DFT results

DFT (r2SCAN) gives monoclinic Y₂Fe₂Al₂C (space group C2/m, no. 12) an average volume per atom of 17.3 A^3/atom. r²SCAN+rVV10 gives CdCl₂(0001)/Ta₃N₅(001) a work of separation (WoS) of 0.336 J/m², a smallest cross-interface atomic separation of 2.89 Å and an interface dipole Δ of -0.640 eV. hybrid DFT (HSE06) predicts that orthorhombic LaIrGe₂ (space group Cmcm, no. 63) has a formation energy from the elements of -0.95 eV/atom. DFT (r2SCAN) predicts that monoclinic CO₂ (space group Cc, no. 9) has an average volume per atom of 7.8 A^3/atom. In experiments on CO2 (Pa-3), the volume is 14.82 Å³/atom (150 K, diffraction). r²SCAN+rVV10 predicts that BaBiO₃(10-1)/InAs(110) has a work of separation (WoS) of 1.38 J/m², a smallest cross-interface atomic separation of 1.80 Å and an interface dipole Δ of -0.391 eV. DFT (r2SCAN) predicts that tetragonal Ti₄MoRu₃ (space group P4/mmm, no. 123) has a plasma energy ħω_p of 4.93 eV, a Fermi velocity vF (rms) of 4.94 ×10⁵ m/s, a figure of merit ρ0λ of 11.1 ×10⁻¹⁶ Ω m², a ħω_p,min of 3.93 eV, a largest principal plasma frequency of 5.37 eV and a ρ × λ (best axis) of 9.09 ×10⁻¹⁶ Ω m². DFT-PBEsol predicts that B3As2N (space group Cmc21) has a formation energy from the elements of -0.15 eV/atom. DFT (r2SCAN) predicts that orthorhombic CrFeP (space group Pnma, no. 62) has a principal component of the electric field gradient at the chromium site of -1.36 ×10²¹ V/m², an EFG asymmetry parameter η at the Cr site of 0.94, a modulus of the chromium nuclear quadrupole coupling e²Qq/h of 4.92 MHz, a highest ν_NQR(Cr) of 2.80 MHz, a principal component of the electric field gradient at the iron site of -0.99 ×10²¹ V/m² and an EFG asymmetry parameter η at the Fe site of 0.57. DFT (r2SCAN) predicts that orthorhombic La₂ThS₅ (space group Pnma, no. 62) has a band center of the strongest IR absorption of 180 cm^-1, an IR intensity of the most intense mode of 867 km/mol, a total IR intensity of 4612 km/mol and a highest longitudinal-optic (LO) polar mode frequency of 337 cm^-1. DFT (r2SCAN) predicts that TiIr2O6 (space group C2/m) has an average volume per atom of 10.5 A^3/atom. DFT (r2SCAN) predicts that cubic Tl₃SO₄F (space group P-43m, no. 215) has a lowest optical phonon frequency at Γ (imaginary shown as negative) of -60.87 cm^-1. DFT (r2SCAN) predicts that FeGe2 (space group I4/mcm) has an incompressibility of 118 GPa. DFT (r2SCAN) gives trigonal Rb₃CmSb₂O₆ (space group P-3m1, no. 164) a closest Sb–O contact distance of 1.94 Å, a shortest Cm–O bond length of 2.35 Å and a closest Rb–O contact distance of 3.02 Å. r²SCAN+SOC gives Y5ZrN6 (space group C2/m) a density of electronic states g(E) within roughly 0.4 eV on either side of the Fermi level of 0.125 states/eV per atom. r²SCAN+rVV10 with HSE06 band edges gives magnesium on the indium site (Mg_{In}) in rhombohedral InBr₃ (space group R-3, no. 148) (remark: further charges may be stable) a number of unpaired spins in charge state 0 of 1 and a number of unpaired spins in charge state -1 of 0.00. r²SCAN+rVV10 with HSE06 band edges gives the cubic ZnS(110)/La₂Zr₂O₇(110) interface a VBM of the film relative to the substrate of 1.49 eV and a CBM of the film relative to the substrate of -0.649 eV.